crystal	space group	method	vibrational entropy (50 K) [J/(mol K)]	vibrational entropy (100 K) [J/(mol K)]	vibrational entropy (200 K) [J/(mol K)]	vibrational entropy (298 K) [J/(mol K)]	vibrational entropy (600 K) [J/(mol K)]	vibrational entropy (1000 K) [J/(mol K)]	experiment
CdBeS2	Pmc21, orthorhombic	DFT-r2SCAN	11.6	32.0	71.2	102.4	166.0	215.6	-
Na5Er4Si4O16F	I-4	DFT-r2SCAN	36	153	396	597	1032	1389	-
Ag2AuAlF6	C2/m, monoclinic	DFT-r2SCAN	43	107	213	292	451	575	-
BaZnSi3O8	P-1, triclinic	DFT-r2SCAN	25	73	165	242	419	569	-
RuSeS	P213, cubic	DFT-r2SCAN	2.4	14.4	45.0	69.6	118.2	155.7	-
Ba3Sb2O	Pbam, orthorhombic	r2SCAN+rVV10	50.4	118.8	208.2	264.6	367.2	443.4	-
AgNiInF6	P-31c, trigonal	r2SCAN+U	32.4	85.5	180.9	253.8	398.7	510.3	-
TlNdS2	R-3m, rhombohedral	r2SCAN+rVV10	32.4	70.8	127.2	164.0	232.0	282.4	-
B1 lithium hydride (LiH)	-	DFT-r2SCAN	0.2	2.0	9.8	18.6	42.6	64.8	standard entropy = 20 J/(mol K) (298.15 K, evaluated compilation)
YScSe3	Pnma, orthorhombic	DFT-r2SCAN	22.5	67.0	137.0	183.5	268.0	331.5	-
cesium cobalt trichloride (CsCoCl3)	P63/mmc, hexagonal	r2SCAN+U+rVV10	30.5	78.0	148.5	195.0	280.0	343.0	-
GeNb3S6	P63/mcm, hexagonal	DFT-r2SCAN	22	71	176	258	421	546	-
cadmium germanium nitride (CdGeN2)	I-42d, tetragonal	DFT-r2SCAN	6.8	22.8	54.0	80.4	138.8	186.8	-
full-Heusler Co2FeGe	-	DFT-r2SCAN	4.0	24.8	71.6	106.4	172.8	223.2	-
USb2O6	C2/m, monoclinic	r2SCAN+rVV10	21.6	64.8	146.7	212.4	349.2	458.1	-
Cu3P2S8	P-3m1, trigonal	r2SCAN+rVV10	51	131	274	380	590	751	-